Simulation summary

Q: What does r2SCAN meta-GGA give for BaMg2Ga2N4 (Cm)?
A: The static dielectric constant is 16.2.

Q: What does r2SCAN meta-GGA give for CaFNSr (No. 160)?
A: The static dielectric constant is 16.6.

Q: What does r2SCAN+rVV10 and HSE06 give for NiO₂Rb₃ (No. 136)?
A: The static dielectric constant is 12.5.

Q: What does r2SCAN+U, with HSE06's ε∞ give for CrSnSbO6 (P42nm)?
A: The static dielectric constant is 10.5.

Q: What does r2SCAN and r2SCAN+rVV10 give for γ-indium monoselenide?
A: The static dielectric constant is 9.7.
Experiment gives it a static permittivity of 7.8 (along c).

Task: estimate the r2SCAN and r2SCAN+rVV10 result for Ca₅Se₆Sr (No. 12).
Answer: static dielectric constant 10.8

Task: estimate the r2SCAN meta-GGA result for hexagonal InGaO3 (P63/mmc) (remark: doubtful: the differences between the cells may be largely numerical noise or rounding).
Answer: static dielectric constant 11.7

Q: What does DFT (PBEsol) give for Rb2Mg2PSb (P4mm) (remark: doubtful)?
A: The static dielectric constant is 12.3.

Q: What does DFT (PBEsol) give for O₁₂ScWY₅ (No. 1)?
A: The static dielectric constant is 23.5.

Q: What does r2SCAN meta-GGA give for Ba₃Lu₄O₉ (No. 146) (-2.4% biaxial strain in the (10-10) plane)?
A: The static dielectric constant is 21.3.

Task: estimate the r2SCAN and HSE06 result for Ag₂MnS₄Sn (No. 82).
Answer: static dielectric constant 8.5

Q: What does r2SCAN and r2SCAN+rVV10 give for CrCu₂Se₄ (No. 111)?
A: The static dielectric constant is 10.3.

Task: estimate the r2SCAN meta-GGA result for Ca₃F₃N (No. 221).
Answer: static dielectric constant 10.6

Q: What does r2SCAN meta-GGA give for RbSnH2 (C2)?
A: The static dielectric constant is 5.7.

Q: What does DFT (PBEsol) give for As₂BaSr₂ (No. 164)?
A: The static dielectric constant is 16.7.

Q: What does r2SCAN meta-GGA give for Mn₂MoP₁₂ (No. 15)?
A: The static dielectric constant is 26.1.

Q: What does r2SCAN meta-GGA give for BaSrAg2Te2F2 (P4mm)?
A: The static dielectric constant is 13.4.

Q: What does r2SCAN and r2SCAN+rVV10 give for BiS2 (C2/m)?
A: The static dielectric constant is 39.3.

Q: What does r2SCAN and HSE06 give for CuMg₁₄O₁₆Zn (No. 123)?
A: The static dielectric constant is 10.6.

Q: What does r2SCAN and r2SCAN+rVV10 give for Br₂Tl (No. 52)?
A: The static dielectric constant is 11.0.

Q: What does r2SCAN meta-GGA give for Al₄GaP₃Se₃ (No. 25)?
A: The static dielectric constant is 9.2.

Q: What does DFT (PBEsol) give for Cd₃MgS₃Se (No. 156) (-1.2% biaxial strain in the (0001) plane) (remark: doubtful)?
A: The static dielectric constant is 8.9.

Task: estimate the r2SCAN meta-GGA result for CsZn2(BO3)Cl2 (R32).
Answer: static dielectric constant 4.8

Q: What does r2SCAN+U and HSE06 give for GaLa₂MnO₆ (No. 14)?
A: The static dielectric constant is 25.4.

Q: What does DFT-LDA give for BeS₃Zn₂ (No. 44)?
A: The static dielectric constant is 8.4.

Q: What does r2SCAN and r2SCAN+rVV10 give for Fe2P-type barium chloride?
A: The static dielectric constant is 9.6.
Experimentally, BaCl2 (Pnma) has a static permittivity of 9.81 (298 K).

Q: What does r2SCANh give for 2H-CuO₂Y?
A: The static dielectric constant is 9.7.

Q: What does r2SCAN and r2SCAN+rVV10 give for AgGaMg₂Te₄ (No. 121)?
A: The static dielectric constant is 8.9.

Task: estimate the PBEsol+U result for Cr2O3 (R-3c) (remark: on the crystal relaxed again in that).
Answer: static dielectric constant 10.8
As measured, it has a static permittivity of 13.3.

Task: estimate the r2SCAN meta-GGA result for Li2O2 (P-6m2).
Answer: static dielectric constant 9.4

Q: What does r2SCAN meta-GGA give for LaAg5F8 (I-4m2) (remark: has imaginary modes)?
A: The static dielectric constant is 10.8.

Q: What does DFT (PBEsol) give for MgTiRhAl (F-43m)?
A: The static dielectric constant is 42.1.